{"formula": "Sc2Co3Al", "sg": "P63/mmc", "xc": "r2SCAN", "heat of formation [eV per atom]": -0.4}
{"formula": "CuNb13O33", "sg": "C2/m, #12", "xc": "r2SCAN", "heat of formation [eV per atom]": -2.8}
{"formula": "YBi4S7", "sg": "Cm, #8", "xc": "r²SCAN+rVV10", "heat of formation [eV per atom]": -0.8}
{"formula": "Li2AgTaSe2S2", "sg": "Fmm2, #42", "xc": "HSE06", "heat of formation [eV per atom]": -1.0}
{"formula": "Na6Si2O7", "sg": "P2/c, #13", "xc": "optB88-vdW", "remark": "doubtful: it includes the strain energy of another functional's geometry", "heat of formation [eV per atom]": -2.4, "lab value": "Na6Si2O7 (phase not stated): formation enthalpy -3632 kJ/mol (298 K)"}
{"formula": "BaCuZnIn", "sg": "R3m, #160", "xc": "MS-B86bl", "remark": "doubtful: it includes the strain energy of another functional's geometry", "heat of formation [eV per atom]": -0.2}
{"formula": "Ca5NbN5", "sg": "Cm, #8", "xc": "r2SCAN", "heat of formation [eV per atom]": -1.3}
{"formula": "CdHgZn2S3Se", "sg": "Cm, #8", "xc": "r²SCAN+rVV10", "heat of formation [eV per atom]": -0.7}
{"formula": "Mg14AlBi", "sg": "Amm2", "xc": "r2SCAN", "heat of formation [eV per atom]": 0.0}
{"formula": "fluorite EuF2", "xc": "optB88-vdW", "heat of formation [eV per atom]": -4.0, "lab value": "formation enthalpy -1188 kJ/mol (298 K, Knudsen effusion with gas dissociation energy)"}
{"formula": "Y2AuAg3", "sg": "P4mm, #99", "xc": "HSE06", "remark": "doubtful: it includes the strain energy of another functional's geometry", "heat of formation [eV per atom]": -0.5}
{"formula": "SrCaCo4Ga2B2", "sg": "C2", "xc": "LDA", "remark": "doubtful: it includes the strain energy of another functional's geometry", "heat of formation [eV per atom]": -0.2}